Benchmark for KBrO3 (R3m)

Bulk modulus. Experiment gives 18.8 GPa (powder, high-pressure X-ray diffraction). Calculations give 21.06 GPa with PBEsol, 17.95 GPa with PET-OMAD-S (machine-learned potential), 22.4 GPa with r2SCAN and 12.57 GPa with PET-OMat-S (machine-learned potential).

Static dielectric constant. Experiment gives 7.3 (298 K, at 2 MHz). Calculations give 6.27 with r2SCAN, 6.187 with r²SCAN+D3(BJ), 6.3 with HSE06, 6.207 with r²SCAN+D3(BJ)-ATM, 6.942 with PBEsol and 6.726 with PBE.

Lattice constant c. Experiment gives 8.152 Å, 8.162 Å (295 K, powder X-ray diffraction), 8.142 Å (KBrO3 type) and 8.156 Å. Calculations give 8.204 Å with r2SCAN, 8.209 Å with PBEsol and 8.788 Å with PBE.

Volume. Experiment gives 16.95 Å³/atom (diffraction). Calculations give 16.64 Å³/atom with LAK, 17.58 Å³/atom with PBE+D3, 17.91 Å³/atom with HSE06, 16.65 Å³/atom with PBEsol, 18.57 Å³/atom with PBE, 16.45 Å³/atom with vdW-DF-cx, 16.81 Å³/atom with PET-OMAD-S (machine-learned potential), 17.45 Å³/atom with PBE+D4, 16.53 Å³/atom with r²SCAN+D3(BJ)-ATM, 17.91 Å³/atom with MACE-MPA-0+D3(BJ) (machine-learned potential), 15.16 Å³/atom with LDA, 16.57 Å³/atom with PET-MAD-S 1.6+D3(BJ) (machine-learned potential), 15.76 Å³/atom with PBEsol+D3(BJ) and 16.91 Å³/atom with r2SCAN.

Heat capacity at 300 K. Experiment gives 105.2 J/(mol K) (heat capacity, 298 K), 104.9 J/(mol K) (heat capacity, trigonal, 298 K) and 105 J/(mol K) (heat capacity, 298 K). Calculations give 107.8 J/(K mol KO3Br) with PBEsol.

Formation energy. Experiment gives -359.8 kJ/mol, or -0.7458 eV/atom (formation enthalpy, 298 K). Calculations give -0.667 eV/atom with r2SCAN, -0.819 eV/atom with SevenNet-0+D3(BJ) (machine-learned potential), -0.68 eV/atom with the RPA on formation and cohesion (on PBEsol's orbitals), -0.763 eV/atom with PBEsol, -0.687 eV/atom with PBE+D3, -0.555 eV/atom with PBE, -0.803 eV/atom with LAK, -0.589 eV/atom with PBE+D4, -0.765 eV/atom with PBEsol+D3(BJ), -0.707 eV/atom with SevenNet-0 (machine-learned potential), -0.945 eV/atom with MACE-MPA-0+D3(BJ) (machine-learned potential), -0.718 eV/atom with r²SCAN+rVV10, -0.554 eV/atom with HSE06 and -0.665 eV/atom with SevenNet-l3i5 (machine-learned potential).